First-principles data

crystal & symmetry & system & functional & atomic volume [Å3/atom] & lab value \\
\hline
Nb$_{2}$O$_{5}$ & Fmm2, orthorhombic & without spin polarization & r2SCAN & 14.2 & Nb2O5 (C2/c): volume = 11.91 Å³/atom (diffraction) \\
InTe-II & - & P = 2 GPa & r2SCAN & 29.0 & InTe (Fm-3m) at ambient pressure: volume = 29.22 Å³/atom (diffraction) \\
Ba$_{2}$BeN$_{2}$ & I4/mmm, tetragonal & - & PET-OMat-S (machine-learned potential) & 21.0 & - \\
BaMgAl$_{2}$Si & I4mm, tetragonal & - & PBEsol & 23.0 & - \\
CaCoO$_{3}$ & Pm-3m, cubic & - & r2SCAN & 10.3 & - \\
LiCuSn2 & P4/mmm & - & PBEsol & 19.3 & - \\
PuIr$_{2}$B$_{2}$C & I4/mmm, tetragonal & - & r2SCAN & 12.6 & - \\
WCr$_{6}$Pt & Pm-3, cubic & without spin polarization & r2SCAN & 12.6 & - \\
hexagonal WC & P-6m2, hexagonal & under uniaxial strain of +2.4% in the [0001] direction & MACE-MPA-0 (machine-learned potential) & 10.3 & unstrained WC (P-6m2): volume = 10.32 Å³/atom (diffraction) \\
InAlPAs & P3m1 & -1.2% biaxial strain in the (0001) plane & GFN1-xTB (tight binding) & 23.4 & - \\
KCuCrF$_{6}$ & P-1, triclinic & - & r2SCAN & 14.2 & KCuCrF6 (P21/c): volume = 13.50 Å³/atom (diffraction) \\
SiGe & P-3m1, trigonal & - & PBEsol & 21.3 & - \\
Na$_{4}$H(OH)$_{3}$ & Pm, monoclinic & - & PBE & 14.1 & - \\
Ba$_{3}$Zr$_{2}$Se$_{3}$S$_{4}$ & I4/mmm, tetragonal & - & r2SCAN+rVV10 & 27.8 & - \\
fluorite-type LuH$_{2}$ & Fm-3m, cubic & - & r2SCAN & 10.4 & volume = 10.62 Å³/atom (diffraction) \\
K4As2O7 & C2/m & - & PBE & 19.1 & - \\